compound, space group, system, theory, remark, theoretical E_gap [eV], measured
NpSe2BrCl, P-1, -, r2SCAN+rVV10, -, 0.84, -
Al5Cu3, C2/m, -, optB88-vdW, -, 0.00, -
ZrHfZn2N4, P2/m, -, r²SCAN, -, 1.76, -
Al2PAs, P3m1, "+3% uniaxial strain along [0001], other dimensions held", HSE06, -, 2.28, -
Ca2PbO4, I4/mmm, on the lattice of Ca2ZrO4, MGGAC, -, 2.73, "unstrained Ca2PbO4 (orthorhombic, Pbam): band gap 2.94 eV (powder)"
CuSi2P3, Cc, -, r²SCAN, -, 0.52, -
Rb3TmB2O6, P-3m1, -, HSE06, 4f levels left out, 4.34, -
MgB12H9, P-3m1, -, HSE06, -, 5.26, -
Sr2AgCuS4, C2/m, -, HSE06, -, 0.86, -
Ta2W2MoN5, P3m1, +0.8% uniaxial strain along [0001], HSE06, -, 0.00, -
C4H14N2O10S2V, P-1, -, HSE06, -, 4.27, -
CuEuSF, P4/nmm, -, HSE06, -, 2.19, -
Pb3SnSe4, Pm-3m, -, r2SCAN+rVV10, -, 0.00, -
HPC-bismuth sesquioxide, -, -, HSE06, -, 2.45, Bi2O3 (α): band gap 2.85 eV (indirect)
RhTi2, I4/mmm, +0.5% isotropic strain within the (100) plane, r2SCAN+D3(BJ)-ATM, -, 0.00, "unstrained RhTi2 (phase not stated): band gap 0 eV (a metal, no gap)"
Ga5ZnAg2, C2/m, -, r²SCAN, -, 0.00, -
InLa8Mg2, C2/m, "(110) surface plane, 10.4 Å thick film", HSE06, -, 0.00, -
GaCuGe2O6, R3, in the CuGaSn2O6 lattice, HSEsol+SOC, doubtful, 0.21, -
W2BiErO9, Pnma, -, r2SCAN0, 4f levels left out, 5.26, -
ZnNi2Sc2, Immm, -2.25% isotropic strain within the (010) plane, PBEsol+DMFT, -, 0.00, -
YbPo, Fm-3m, -, HSE06, -, 1.26, -
Ga4ZnP4S, R3m, -, r2SCAN+D3(BJ)-ATM, -, 1.83, -
RbRhS2, R-3m, -, HSE06, -, 2.19, -
Cu2Ag4Au3Sb3, P3m1, -, r²SCAN, -, 0.00, -